Formula; Symmetry; System; Theory; Remark; Result; experiment
Sc2InN3; No. 129; (100)-oriented surface, 9.6 Å slab; HSE; -; calculated smallest valence-to-conduction band gap at the same k-point 0.783 eV; -
lanthanum diarsenide; No. 14; -; r2SCAN with spin–orbit coupling; The undoped crystal's own electrons and holes change the coefficient by 10 μV/K or more up to 10¹⁸ per cm³ at 300 K, up to 10¹⁹ at 600 K and up to 10²⁰ at 900 K, and the second set's often at heavier doping and lower temperature too. Those values, of which some even have their sign reversed, hang on the gap, and on giving electrons and holes the same relaxation time. r2SCAN usually makes a gap too narrow. HSE06 gives these bands a gap of 0.37 eV; "undoped Seebeck coefficient at 300 K -5 uV/K; undoped Seebeck coefficient at 600 K -27 uV/K; undoped Seebeck coefficient at 900 K -35 uV/K"; -
FePt2Cd; No. 123; -; DFT-LDA; -; "density of states N(E) averaged over approximately EF ± 0.2 eV 0.606 states/eV per atom; average Fermi velocity 4.805 10⁵ m/s; spin polarization near the Fermi level -45.45 %; largest atomic spin magnetic moment 2.841 μB; magnetocrystalline anisotropy K per atom (K > 0 for an easy axis) -0.250 meV atom⁻¹; MAE per unit volume (positive for easy-axis anisotropy) -2.655 MJ/m³"; -
Cr6GaAl; No. 200; -; r²SCAN; -; "√⟨u²⟩ per Cartesian component for Cr at 298 K 0.076 Å; √⟨u²⟩ per Cartesian component for Ga at 298 K 0.075 Å; √⟨u²⟩ per Cartesian component for Al at 298 K 0.075 Å"; -
TiVS4; No. 164; -; r2SCAN+D3(BJ)-ATM; -; formation energy from the elements -1.3 eV per atom; -
C8H20N10Ni; No. 14; -; r2SCAN+rVV10; -; "electron density-of-states effective mass 25 m₀; Nc at 300 K 3.2e+21 per cm³; CB1–CB2 separation 0.00 eV; hole effective mass 14 m₀; density of states effective mass of holes 11 m₀; Nv at 300 K 9.1e+20 per cm³"; -
Mn2PdPt9; P4/mmm; -; r²SCAN; metallic, and in good metals electrons carry most of the heat; "B/G 2.76; speed of sound (longitudinal) 4.36 km s⁻¹; transverse elastic wave velocity vt 2.16 km s⁻¹; mean sound speed 2.42 km s⁻¹; Debye temperature 292 K; theoretical minimum κL 0.79 W/m-K"; -
Cu3Cd2Al3Te6Se2; No. 3; -; r²SCAN; -; average volume per atom 28 Å³/atom; -
V2GaC(10-10) (P63/mmc) on ZnTe(110) (F-43m); -; -; r2SCAN+rVV10; -; "shortest film–substrate distance 2.20 Å; interfacial dipole 0.119 eV"; -
Na2Ta4O11; R-3c; on the r2SCAN structure; LC-ωPBE; -; calculated E_gap 10.5 eV; band gap 4.1 eV (powder, UV-vis diffuse reflectance)
GaZrF5; P21/c; -; r2SCAN with spin–orbit coupling; -; "spin splitting of the valence band 0.00 meV; valence-band spin-splitting coefficient α 0.00 eV Å; spin splitting of the conduction band 0.00 meV; CB spin-splitting coefficient α 0.00 eV Å"; -
AgIn2AsS2; No. 119; -; HSE06 with spin–orbit coupling; -; "ratio of electrical conductivity to relaxation time at 600 K without doping 0.0021 ×10¹⁸ per Ω m s; ratio of electrical conductivity to relaxation time at 900 K without doping 0.049 ×10¹⁸ per Ω m s"; -
V6Ga2C; I4/mmm; (001) surface, ending in V4C over V; r²SCAN; -; vacuum work function 4.3 eV; -
Mg2Cd2Se3Te; No. 8; -; MS0; doubtful: it includes the strain energy of another functional's geometry; formation energy from the elements -0.8 eV per atom; -
NaH3; No. 12; -; r2SCAN+rVV10; -; "electron occupation of the 1s subshell per hydrogen atom 1.2; centre of gravity of the occupied H 1s states with respect to the top of the valence band -4.42 eV"; -
Ba3B2S6; No. 15; -; r2SCAN+rVV10; -; "elastic stiffness C11 61.3 GPa; elastic stiffness C12 25.6 GPa; elastic stiffness C13 23.2 GPa; elastic stiffness C22 63.2 GPa; elastic stiffness C23 24.3 GPa; elastic stiffness C33 58.7 GPa"; -